Computed values

crystal & space group & system & method & remark & result & expt. \\
\hline
tetragonal Sn6PdBa & P4/mmm & - & r²SCAN & - & states at the Fermi level 0.54 per eV per atom & - \\
orthorhombic RbAsSe3 & Immm & - & HSE & doubtful & hole mass (harmonic mean over directions) 0.868 m_e & - \\
germanium(111) with a Hf3Ge2 overlayer & - & - & r²SCAN with HSE06 band edges & - & electron barrier 0.40 eV; hole barrier 0.25 eV & - \\
AlGaN2(10-10) with an osmium dioxide overlayer & - & - & r²SCAN & - & interface energy 0.00 J/m² & - \\
Ca2NiAu3Ga4 & P-4m2 & - & MACE-MPA-0 (machine-learned potential) & without LO-TO splitting & highest zone-center phonon frequency 204 cm-1 & - \\
triclinic CH2N4 & P1 & at p = 4 GPa & HSE06+D3(BJ) & - & lowest optical phonon at the zone centre (negative if imaginary) 148.7 cm⁻¹ & - \\
monoclinic barium titanium oxide & Pm & Si replacing O (next to 1 Ti), 1 out of 18 & GGA-PBEsol & - & theoretical widest gap near the Fermi level 1.401 eV; theoretical gap between filled and empty levels 0.295 eV & undoped BaTiO3 (P4mm): band gap = 3.2 eV \\
orthorhombic perovskite lanthanum scandium oxide & - & Pr replacing La, defect formation energy minimized over growth conditions & r²SCAN with HSE06 band edges & - & formation energy with Fermi level in mid gap -0.02 eV & - \\
trigonal Au2Mg2Ca3P4 & P-3m1 & - & r²SCAN & - & states at the Fermi level 0.012 per eV per atom & - \\
tetragonal Co4MnGe6 & I-42m & (101)-oriented surface, terminated by half a plane of MnGe over Ge & r²SCAN & - & moment within spheres of topmost atoms (Mn) 4.10 μB & - \\
gugiaite (BeCa2Si2O7) & - & - & r²SCAN & - & mean Bader basin volume (Ca) 11.9 Å³; mean Bader basin volume (Be) 1.4 Å³; mean Bader basin volume (Si) 2.8 Å³; mean Bader basin volume (O) 15.2 Å³ & - \\
RuAl2 & I4/mmm & +0.75% uniaxial strain along [001] & GGA-PBEsol & - & volume 13.7 Å³/atom & - \\
aluminate sodalite Al6Ca4O12S & - & - & r²SCAN & - & strongest Raman line 190 cm-1; strongest Raman line percent of area 24; strongest Raman line efficiency 13 ×10⁻⁹ per cm per sr; total Raman efficiency 53 ×10⁻⁹ per cm per sr; mean electronic permittivity 2.67 & - \\
orthorhombic GeSbTe & Pnna & 2D sheet, 1L & rev-vdW-DF2 & - & surface electron affinity 3.95 eV & - \\
LaNiSi & I41md & - & r²SCAN & - & mean on site force constant (La) 87 N/m; mean on site force constant (Ni) 81 N/m; mean on site force constant (Si) 110 N/m & - \\
MgTi3N & Pm-3m & - & r²SCAN & - & volume 14.6 Å³/atom & - \\
rhombohedral nickel titanium oxide & R32 & ordered, space group R32, 88% unlike pairs & HSE & not the ground state & theoretical band gap 2.99 eV & - \\
hexagonal In3PtPd2Zr3 & P-62m & (11-21)-oriented surface, terminated by Pt over In and, on the other side, terminated by 2 Pd over 2 Zr & r²SCAN & - & mean surface energy 1.46 J/m²; mean tensile surface stress averaged over directions 1.8 N/m & - \\
monoclinic Bi3LaS6 & P21/m & calculated at 600 K & r²SCAN+rVV10 & - & frequency below which heat is carried in 100 nm grains (50%) 37 cm-1; frequency below which heat is carried in 100 nm grains (90%) 123 cm-1 & - \\
triclinic GaPSeS3 & P1 & - & r²SCAN & - & elastic constant (C44) 28.3 GPa; elastic constant (C55) 29.6 GPa; elastic constant (C66) 15.4 GPa; elastic constant (C14) 1.0 GPa; elastic constant (C15) -0.8 GPa; elastic constant (C16) 1.3 GPa & - \\
tetragonal Cd2SeS & P-4m2 & - & r²SCAN+rVV10 shifted to the HSE06 gap & - & refractive index at 589 nm (across c) 2.62; refractive index at 589 nm (along c) 2.65 & Cd2SeS (alloy, P63mc): refractive index = 2.35 (film, transmission) \\
monoclinic SnAu2Sr2 & C2/c & - & r²SCAN & - & plasma frequency 2.54 eV; rms Fermi velocity 5.59 ×10⁵ m/s; resistivity times mean free path 46.0 ×10⁻¹⁶ Ω m²; lowest plasma frequency 1.77 eV; highest plasma frequency 3.37 eV; resistivity times mean free path along best axis 27.9 ×10⁻¹⁶ Ω m² & - \\
orthorhombic Mo2TiSi6 & C222 & - & DFT-LDA & - & density of states within about 0.2 eV of the Fermi level 0.371 states/eV per atom & - \\
cubic Ti2Pm2O7 & Fd-3m & - & r²SCAN & - & shear modulus 105 GPa; Young's modulus 269 GPa & - \\